Calculated properties

B12Th (space group #225) by PBEsol, quasi-harmonic to first order, at constant pressure, with the electrons' part, if any => constant-pressure heat capacity at 300 K calculated with PBEsol 177 J/(mol K)
CdRh (space group #221) by PBEsol, quasi-harmonic to first order, at constant pressure => constant-pressure heat capacity at 300 K calculated with PBEsol 50.2 J/(mol K)
BaBi3 (space group #221) by PBEsol, quasi-harmonic to first order, at constant pressure => constant-pressure heat capacity at 300 K calculated with PBEsol 109.2 J/(mol K)
BaC6 (space group #191) by PBEsol, quasi-harmonic to first order, at constant pressure, with the electrons' part, if any => constant-pressure heat capacity at 300 K calculated with PBEsol 83.3 J/(mol K)
Pd2SbTe (space group #187) by PBEsol, quasi-harmonic to first order, at constant pressure, with the electrons' part, if any => constant-pressure heat capacity at 300 K calculated with PBEsol 100.8 J/(mol K)
Cd12Hg2La2Zn3 (space group #166) by PBEsol, quasi-harmonic to first order, at constant pressure, with the electrons' part, if any => constant-pressure heat capacity at 300 K calculated with PBEsol 492 J/(mol K)
As2CaPd2 (space group #139) by PBEsol, quasi-harmonic to first order, at constant pressure => constant-pressure heat capacity at 300 K calculated with PBEsol 125.0 J/(mol K) [measured: heat capacity = 123 J/(mol K) (300 K, relaxation calorimetry)]
cherepanovite (AsRh) by PBEsol, quasi-harmonic to first order, at constant pressure => constant-pressure heat capacity at 300 K calculated with PBEsol 48.8 J/(mol K)
ilmenite-type MgO3Sn by PBEsol, quasi-harmonic to first order, at constant pressure, with the electrons' part, if any => constant-pressure heat capacity at 300 K calculated with PBEsol 96.5 J/(mol K)
InTe (space group #225) by PBEsol, quasi-harmonic to first order, at constant pressure => constant-pressure heat capacity at 300 K calculated with PBEsol 51.6 J/(mol K) [measured: InTe (I4/mcm): heat capacity = 50.68 J/(mol K) (298.15 K, adiabatic calorimetry)]
K6Po2Te (space group #139) by PBEsol, quasi-harmonic to first order, at constant pressure, with the electrons' part, if any => constant-pressure heat capacity at 300 K calculated with PBEsol 228.6 J/(mol K)
DyMg5CuAg3 (space group R3m) by PBEsol, quasi-harmonic to first order, at constant pressure, with the electrons' part, if any => constant-pressure heat capacity at 300 K calculated with PBEsol 250 J/(mol K)
DyTl2In (space group P4/mmm) by PBEsol, quasi-harmonic to first order, at constant pressure, with the electrons' part, if any => constant-pressure heat capacity at 300 K calculated with PBEsol 103.6 J/(mol K)
Al3Fe (space group #136) by PBEsol, quasi-harmonic to first order, at constant pressure, with the electrons' part, if any => constant-pressure heat capacity at 300 K calculated with PBEsol 86.4 J/(mol K)
Ru2ScSi2 (space group #139) by PBEsol, quasi-harmonic to first order, at constant pressure, with the electrons' part, if any => constant-pressure heat capacity at 300 K calculated with PBEsol 111.5 J/(mol K)
TcSiP (space group C2/m) by PBEsol, quasi-harmonic to first order, at constant pressure => constant-pressure heat capacity at 300 K calculated with PBEsol 63.0 J/(mol K)